Electron affinity
- lutetium: 0.24 eV
- hafnium: 0.18 eV
- tantalum: 0.33 eV
- tungsten: 0.82 eV